Simulation summary

| Crystal | Symmetry | Case | measured | Method | Remark | Result |
|---|---|---|---|---|---|---|
| Na2TiTeO6 | R-3 | - | - | MACE-MPA-0 (machine-learned potential) | - | enthalpy of formation -2.06 eV atom⁻¹ |
| Al<sub>2</sub>As<sub>6</sub>Ga<sub>5</sub>P | I-4m2, No. 119 | - | - | SOGGA | - | calculated widest gap in the density of states around E<sub>F</sub> 0.831 eV; calculated electronic gap between occupied and empty levels 0.831 eV |
| D022 Pd<sub>3</sub>Ta | I4/mmm, No. 139 | - | formation enthalpy -144.4 kJ/mol (direct synthesis calorimetry at 1473 K) | MS2 | - | enthalpy of formation -0.50 eV atom⁻¹ |
| BCo<sub>2</sub>NiY | P4/mmm, No. 123 | - | - | r2SCAN | - | cell volume per atom 12.6 Å3/atom |
| Sr2Au4In3Bi | P-4m2 | - | - | r2SCAN | - | CIELAB lightness L* 83; color coordinate a* 0.00; b* 10; CIELAB chroma 10 |
| PtCu3 | Pm-3m | - | - | PBEsol with spin–orbit coupling | - | unscreened plasma energy ħω_pl 6.3 eV; root-mean-square Fermi velocity 0.58 ×10⁶ m/s; ħω_ln 14 meV; α²F(ω)/ω-weighted RMS phonon energy 18 meV; product λ⟨ω²⟩ of electron-phonon coupling strength and mean-square phonon energy 54 meV²; median phonon energy weighted by α²F(ω)/ω 14 meV |
| AcGe<sub>2</sub> | I4<sub>1</sub>/amd, No. 141 | - | - | r2SCAN | - | calculated energy gap 0.00 eV |
| La8AsP3Te4 | R-3m | - | - | r2SCAN+rVV10 | - | bulk elastic modulus 68 GPa |
| Pd<sub>8</sub>SiZr<sub>2</sub> | Immm, No. 71 | - | - | r2SCAN | - | electronic DOS at the Fermi energy 0.32 per eV per atom |
| monoclinic O<sub>2</sub>Zr | P2<sub>1</sub>/c, No. 14 | nearest-neighbor Ga<sub>Zr</sub>–Va<sub>O</sub> pair | - | HSE06 | shallow levels aren't counted | highest stable charge state 2 e; lowest stable charge state -3 e |
| SrCaSn2O6 | Pmc21 | - | - | r2SCAN | - | b-axis hole effective mass 2.4 m_0; hole effective mass along [100] 2.8 m_0; hole mass parallel to the c-axis 2.9 m_0 |
| Co<sub>2</sub>In<sub>5</sub>Ti<sub>2</sub>Zr<sub>2</sub> | P2/m, No. 10 | - | - | r2SCAN | - | maximum sphere-projected spin moment 1.03 Bohr magnetons |
| C<sub>11</sub>H<sub>13</sub>N<sub>5</sub>O<sub>4</sub>S | P-1, No. 2 | - | - | r2SCAN+rVV10 | - | cell volume per atom 9.3 Å3/atom |
| BaZn<sub>3</sub> | Pmmn, No. 59 | - | - | r2SCAN | - | reflectivity at 450 nm 46 %; reflectivity at 550 nm 51 %; reflectivity at 633 nm 60 %; reflectivity at 650 nm 61 % |
| Al<sub>2</sub>CuRh | P4/mmm, No. 123 | - | - | LDA | - | lowest zone-centre optic mode frequency (negative when imaginary) 132.8 cm⁻¹ |
| Fe3Ir | Pm-3n | - | - | r2SCAN-L | - | electronic DOS in a window of about ±0.2 eV centered on the Fermi energy 0.574 states/eV per atom; electron spin polarization in an energy window around E<sub>F</sub> 23.24 %; largest local magnetic moment (spin contribution) 2.773 Bohr magnetons |
| Mn<sub>2</sub>O<sub>14</sub>P<sub>4</sub>Sr | P-1, No. 2 | - | - | r2SCAN+U | - | energy above hull (E<sub>hull</sub>) 0.0 meV per atom; mass per unit volume 3.52 g/cm^3 |
| Ca<sub>5</sub>CoO<sub>6</sub> | C2/m, No. 12 | - | - | r2SCAN+U | - | one-dimensional rms displacement of Ca atoms at 0 K 0.044 angstrom; one-dimensional rms displacement of Co atoms at 0 K 0.048 angstrom; one-dimensional rms displacement of O atoms at 0 K 0.058 angstrom |
| BaCu<sub>2</sub>S<sub>4</sub>Si | I-42m, No. 121 | - | - | MACE-MPA-0 (machine-learned potential) | without LO-TO splitting | highest Γ-point phonon frequency 477 cm⁻¹ |
| FeMn<sub>2</sub>Ti<sub>3</sub> | P4/mmm, No. 123 | - | - | r2SCAN | - | ρ × λ (worst axis) 13.8 ×10⁻¹⁶ Ω m²; transport spin polarisation -42 % |
| HfN<sub>2</sub>Zn | P3m1, No. 156 | - | - | derived from a search for surface states (r2SCAN) | - | surface band gap as a percentage of the bulk gap at the semi-local level 92 % |
| Ti3Ir2PdGaAl2 | Amm2 | - | - | r2SCAN | metallic, and in good metals electrons carry most of the heat | Pugh's ductility index (B/G) 2.10; P-wave velocity V<sub>P</sub> 5.69 km s⁻¹; sound velocity v<sub>T</sub> (shear mode) 3.07 km s⁻¹; mean sound velocity v<sub>m</sub> 3.43 km s⁻¹; Debye temperature θ<sub>D</sub> 412 K; minimum phonon thermal conductivity 1.1 W/m-K |
| Ag<sub>5</sub>Cl<sub>5</sub>Hg<sub>4</sub>P<sub>8</sub> | C2/m, No. 12 | - | - | r2SCAN | - | cell volume per atom 22.2 Å3/atom |
| Ca2SeS | P4/mmm | at 300 K | - | r2SCAN | - | κ<sub>L</sub> ∥ a (within one 100 nm grain) 8.1 W/m-K; lattice thermal conductivity along the b axis within a single 100 nm grain 8.1 W/m-K; intragrain lattice thermal conductivity along c for a grain size of 100 nm 6.3 W/m-K |